Reported measurements

When SmAu3Al7 (R-3c, by muon spin rotation, on single crystals) is measured, the Néel temperature is 2.8 K.
Researchers measured CePdIn (P-62m, roughly, by resistivity and heat capacity, on a single crystal) and found that its Néel temperature is 1.65 K.
Researchers measured Mn3O6Re (P21/c, of the Mn moments, by magnetic susceptibility, on a polycrystal, for Mn) and found that its Néel temperature is 109 K.
When GdCu2 (Imma, from the magnetic susceptibility, on a single crystal) is measured, the Néel temperature is 40 K.